DFT results

Calculations on Ba2RhPd3Bi4 in P-4m2 with r2SCAN+rVV10 yield a mean atomic volume of 25.8 A^3/atom.

In the lab, unstrained C7H5NO5 (P-1) shows a volume of 9.91 Å³/atom (120 K, diffraction). With HSE06+D3, we obtain for C7H5NO5 in P-1 (+1.6% equibiaxial strain in (100)) a mean atomic volume of 10.0 A^3/atom.

Calculations on ZnPbAs2 in I-42d (at p = 2 GPa) with vdW-DF3-opt2 yield a mean atomic volume of 26.1 A^3/atom.

With r²SCAN, we obtain for NaSmTe2 in R-3m (remark: doubtful: the cell isn't fully relaxed) a mean atomic volume of 33.4 A^3/atom.

With r²SCAN, we obtain for RaVN2 in Cmce a mean atomic volume of 17.5 A^3/atom.

With PBEsol, we obtain for Li2HgGeS2Se2 in Fmm2 (+2% biaxial strain in the (001) plane) a mean atomic volume of 22.7 A^3/atom.

Experiment gives K2TaF7 (P21/c) a volume of 15.84 Å³/atom (diffraction). With r²SCAN, we obtain for K2TaF7 in Pnma a mean atomic volume of 16.1 A^3/atom.

Calculations on BeAl2Te3Se in P1 (-3% uniaxial strain along [100]) with LDA yield a mean atomic volume of 25.8 A^3/atom.

Calculations on In2BiSe in I4_1/amd with r2SCAN+rVV10 yield a mean atomic volume of 27.4 A^3/atom.

With r2SCAN+SOC, we obtain for Au2PtZn4 in R-3m a mean atomic volume of 16.1 A^3/atom.

With r²SCAN, we obtain for LaTiPt2Zn in I-4m2 (+0.75% equibiaxial strain in (100)) a mean atomic volume of 19.9 A^3/atom.

Calculations on TaCrZn in R-3m with r²SCAN yield a mean atomic volume of 14.4 A^3/atom.

Calculations on GaNF in C2/m with optB86b-vdW yield a mean atomic volume of 19.0 A^3/atom.

With r2SCAN+U+rVV10, we obtain for Ra2VCl6 in P21/c a mean atomic volume of 26.4 A^3/atom.

Calculations on CdMn2I6 in C2/m with r2SCAN+U+rVV10 yield a mean atomic volume of 39.0 A^3/atom.

With r2SCAN+rVV10, we obtain for BeIn2I4 in P2_1 a mean atomic volume of 36.1 A^3/atom.

Calculations on Sn4Si3GeSe12 in P1 with r2SCAN+rVV10 yield a mean atomic volume of 27.3 A^3/atom.

Calculations on ThMn4Al8 in I4/mmm with r²SCAN yield a mean atomic volume of 16.0 A^3/atom.

Measurements on NaO (P-62m) find a volume of 12.48 Å³/atom (diffraction). With HSE06, we obtain for NaO in P-6m2 a mean atomic volume of 12.7 A^3/atom.

With r²SCAN, we obtain for PdNiGe2 in P2_1/m a mean atomic volume of 14.7 A^3/atom.

As measured, C16H4Cl4N4 (P-1) at ambient pressure has a volume of 12.89 Å³/atom (296 K, diffraction). With HSE06+D3, we obtain for C16H4Cl4N4 in P-1 (at 0.5 GPa) a mean atomic volume of 12.6 A^3/atom.

Calculations on Rb3Ta2As4O12I in R-3 with r²SCAN yield a mean atomic volume of 19.4 A^3/atom.

With r²SCAN, we obtain for ScPd5Pt6 in Immm a mean atomic volume of 15.3 A^3/atom.

With PBEsol, we obtain for CsCa4As3 in P4/mmm a mean atomic volume of 35.0 A^3/atom.